compound & symmetry & system & lab value & theory & calculated energy band gap [eV] \\
\hline
Nb2VAu(1 1 0) slab & P4/mmm & 4.6 Å slab & - & HSE06 hybrid DFT & 0.00 \\
Sc2HfVO6 & R3 & - & - & HSE06 hybrid DFT & 2.92 \\
Tl2SrCrCl6 & P-1 & - & - & HSE06 hybrid DFT & 3.15 \\
ScBiSbInO6 & R3 & at 6 GPa & - & DFT-LDA & 2.57 \\
BaSr3SeTe3 & Amm2 & ε_biax = -2% in the (010) plane & - & TPSSh & 2.23 \\
Ag3CuTeS & P2_1 & - & - & HSE06+D3 & 0.84 \\
NiRh4Si2 & R-3m & - & - & r2SCAN meta-GGA & 0.00 \\
Bi4O7 & P-1 & - & band gap 1.82 eV (powder, UV-vis diffuse reflectance) & HSE06 hybrid DFT & 2.17 \\
KPaBr5 & C2/c & - & - & HSE06 hybrid DFT & 3.23 \\
elemental tantalum & Im-3m & -1% strain applied along the [001] axis & unstrained Ta (Im-3m): band gap 0 eV (a metal, no gap) & HISS+SOC & 0.00 \\
gadolinium zirconate & Fd-3m & - & - & HSE06 hybrid DFT & 4.56 \\
ZnTc2O8 & P-3 & - & - & HSE06 hybrid DFT & 4.38 \\
La2PdAs2 & P6_3/mmc & ε_biax = +1% in the (0001) plane & - & HSE06 hybrid DFT & 0.00 \\
CuHfF6 & C2/m & - & - & HSE06 hybrid DFT & 4.79 \\
C2F6Se & P2_1/m & 4.5 GPa & - & DFT-LDA & 2.86 \\
anatase titanium(IV) oxide & I4_1/amd & - & band gap 3.2 eV (anatase) & optB86b-vdW & 2.07 \\
InAlSnO4 & C2/m & - & - & r2SCAN meta-GGA & 2.09 \\
Hg2Ti4N3 & R-3m & - & - & r2SCAN meta-GGA & 0.00 \\
BaSnTe & P-6m2 & - & - & r2SCAN meta-GGA & 0.00 \\
Mn2ScO6 & P-31m & - & - & r2SCAN+U & 0.00 \\
beta-gallium sesquiselenide & - & - & band gap 1.98 eV (β, 300 K, electrical) & HSE06 hybrid DFT & 2.11 \\
C28H40NiO2P2 & P-1 & - & - & HSE06 hybrid DFT & 3.75 \\
hafnium(IV) bromide & P2/c & - & - & r2SCAN+D3(BJ) & 3.50 \\
Cd2Hg2S3Te & Pm & - & - & HSE06 hybrid DFT & 0.32 \\